Simulation summary

orthorhombic bismuth orthotantalate
functional: HSE06 hybrid DFT
ε(0): 49.3
measured: BiTaO4 (phase not stated): static permittivity = 43.5 (ceramic, at microwave frequency)

rhombohedral Li4CaBi2 (R-3m), temperature: 600, doping: 20
functional: r2SCAN meta-GGA
N_v*K* for electrons (n = 10²⁰ cm⁻³, T = 600 K): 5.3
n-type power factor anisotropy at 600 K (best-axis peak over worst-axis value at the same doping): 2.0
p-type Fermi surface complexity factor N_v*K* at 10²⁰ cm⁻³ and 600 K: 1.6
p-type PF_best/PF_worst at 600 K and the optimal doping for the best axis: 1.2
two-signed Seebeck coefficient at 600 K: 0 μV K⁻¹

NaInSe2 (R-3m), -1.2% biaxial strain in the (0001) plane
functional: HSE06@PBE
theoretical band-gap energy: 1.76 eV

KLi2Ni2N2 (Cmmm)
functional: r2SCAN+rVV10
density: 3.33 g/cm^3
energy relative to competing phases: -16 meV atom⁻¹
E_coh per atom: 3.70 eV/atom
density of states at the Fermi energy: 0.29 per eV per atom

B1 lanthanum monophosphide
functional: r2SCAN meta-GGA
density: 5.04 g/cm^3
energy relative to competing phases: -235 meV atom⁻¹
E_coh per atom: 5.48 eV/atom
measured: density = 5.22 g/cm³, cohesive energy = 1050 kJ/mol, or 5.441 eV per atom (heats of formation)

cubic titanium(IV) carbide
functional: r2SCAN meta-GGA
λ_ep: 0.207
electron MFP at 300 K: 23.19 nm

triclinic LiNi2CrO4 (P-1)
functional: r2SCAN+U
max. atomic moment: 2.53 Bohr magnetons

rhombohedral Ga3ScO6 (R3)
functional: DFT (PBEsol)
directionally averaged hole effective mass (harmonic mean): 2.164 m₀

tetragonal barium dihydride (P4/nmm)
functional: HSE06 hybrid DFT
theoretical direct band gap: 4.38 eV

tetragonal CaAu6Ge2 (P4/mmm)
functional: r2SCAN meta-GGA
net magnetization: 0.00 μB per atom

trigonal B3AlN4 (P3m1)
functional: PET-MAD-S 1.6 (machine-learned potential)
Tr(κ_L)/3 at 300 K: 156.6 W m⁻¹ K⁻¹
κ_L (⊥ c, 300 K): 184.8 W m⁻¹ K⁻¹
lattice thermal conductivity κ_L along c at 300 K: 100.0 W m⁻¹ K⁻¹
Tr(κ_L)/3 at 300 K with zero isotopic mass variance: 173.7 W m⁻¹ K⁻¹

BaHg3 (P63/mmc)
functional: r2SCAN meta-GGA
bulk resistivity at room temperature: 69.4 μΩ-cm

trigonal RuCu2Be3 (P-3m1)
functional: r2SCAN meta-GGA
ΔH_f: -0.19 eV/atom

rhombohedral ScTcC2 (R-3m)
functional: the learned potential PET-MAD, at its own relaxed structure and not DFT's
volume after relaxation with a machine learning potential: 10.82 Å^3/atom
formation energy ΔE_f with structures relaxed and evaluated by a machine-learned interatomic potential: -0.182 eV/atom
formation energy with respect to competing phases, with relaxations and energies from the same ML interatomic potential: 250 meV atom⁻¹

Tl2Cu2HfTe4 (C222)
functional: HSE06 hybrid DFT
theoretical direct band gap: 1.67 eV

LiAs (P21/c)
functional: r2SCAN meta-GGA
maximum eigenvalue of the hole effective-mass tensor: 1.77 m₀
energy separation between the highest and second-highest valence bands at the VBM k-point: 0.34 eV
smallest splitting between the lowest and next conduction bands near the conduction band minimum: 0.42 eV
smallest separation ΔE_min to the next band for near-edge hole states: 0.00 eV
abs(E_c↑ − E_c↓): 0.00 eV
depth of the highest opposite-spin valence state below the valence band maximum: 0.00 eV

orthorhombic TiSF (Pmmn)
functional: r2SCAN meta-GGA
transparency bandwidth above the lowest plasmon energy: 0.66 eV
hyperbolic bandwidth: 1.88 eV
chroma: 25
CIELAB lightness: 61
CIE a*: 8
b* (yellowness/blueness): 24

Ag on the Pd(100) seed (15 ML/s deposition at 355 K)
functional: DFT (PBE)
barrier for diffusion down a step: 0.468 eV

Sr3Tl2Ge (Cmcm)
functional: r2SCAN+rVV10
hyperbolic bandwidth: 0.59 eV
chroma: 1
CIELAB lightness: 75
CIE a*: 0.00
b* (yellowness/blueness): -1
lowest principal plasma energy: 0.83 eV

rhombohedral K4Lu3SbSe8 (R-3m)
functional: r2SCAN+rVV10
net magnetization: 0.00 μB per atom

tetragonal tin difluoride (P41212)
functional: HSE06 hybrid DFT
theoretical band-gap energy: 4.25 eV

CsNaAc2O4 (P3m1)
functional: DFT (PBEsol)
remark: without LO-TO splitting
highest optical phonon frequency at Γ: 401 cm⁻¹

orthorhombic KLaTi2O6 (Amm2)
functional: HSE06 hybrid DFT
theoretical band-gap energy: 3.42 eV

stishovite (SiO2) (P42/mnm), at 5 GPa
functional: DFT (PBE)
cell volume per atom: 7.9 Å^3/atom
measured: SiO2 (P42/mnm) at ambient pressure: volume = 7.77 Å³/atom (diffraction)